amorphous As38Ge29Se33 / r²SCAN with HSE06's shift (remark: a learned potential made the glass; this method failed a lab check: Tauc gap, between like materials) / computed Tauc gap: 0.910 eV
ZrPt2Cu2 [C2/m, monoclinic] / r2SCAN / states at the Fermi level per eV per atom of its element (Zr 4d): 0.73 / states at the Fermi level per eV per atom of its element (Pt 5d): 0.29 / states at the Fermi level per eV per atom of its element (Cu 3d): 0.10
Sc5MgAl4 [P4/mmm] / r2SCAN / density: 2.98 g/cm³ / energy above competing phases: 20 meV/atom / cohesive energy: 4.01 eV/atom / states at Fermi level: 0.48 per eV per atom
W3As4 [I4/mmm] / PBEsol / lowest optical phonon at the zone centre (negative if imaginary): 50.11 cm⁻¹
Sc2AlNbO7 [Cm, monoclinic] / HSE06+BSE / binding energy of the lowest direct exciton: 1.464 eV / energy of the lowest bright exciton: 4.447 eV / onset of strong absorption (10 per μm): 4.894 eV / reflectance at 589 nm: 10.88 % / refractive index at 589 nm: 1.985
Sc4Ag3Au2 [P-3m1, trigonal] / r2SCAN / mean Bader basin volume (Sc): 11.8 Å³ / mean Bader basin volume (Ag): 23.3 Å³ / mean Bader basin volume (Au): 29.1 Å³
D022 NbAl3 [I4/mmm], -0.8% biaxial strain in the (110) plane / r2SCAN / lattice constant a: 3.823 Å / lattice constant c: 8.510 Å / density: 4.643 g/cm³ / mean distance to the nearest neighbour: 2.689 Å / shortest distance from Al to its first shell of neighbours: 2.689 Å / longest distance from Al to its first shell of neighbours: 2.860 Å [experiment: unstrained NbAl3 (DO22, I4/mmm): density = 4.5 g/cm³ (approximate); unstrained NbAl3 (I4/mmm): a = 3.845, c = 8.601 Å (diffraction)]
CaZnIn [C2/m] / PET-OMAD-S (machine-learned potential) / formation energy: -0.41 eV/atom
Hf2Ni3AgAl2 [P3m1, trigonal] / r2SCAN / states at the Fermi level per eV per atom of its element (Hf 5d): 0.42 / states at the Fermi level per eV per atom of its element (Ni 3d): 0.19 / states at the Fermi level per eV per atom of its element (Ag 4d): 0.038 / states at the Fermi level per eV per atom of its element (Al 3p): 0.19
RbNaPtP2 [Cmcm, orthorhombic] / r2SCAN / mean Bader basin volume (Rb): 27.1 Å³ / mean Bader basin volume (Na): 10.2 Å³ / mean Bader basin volume (Pt): 24.6 Å³ / mean Bader basin volume (P): 29.2 Å³
AlNb4N5(10-12) [P63/mmc, hexagonal] / r2SCAN / work function: 5.01 eV
Rb2MoOBr5 [I4mm, tetragonal] / r²SCAN+U+rVV10 / mean spins with what they induce (Mo): 1 μB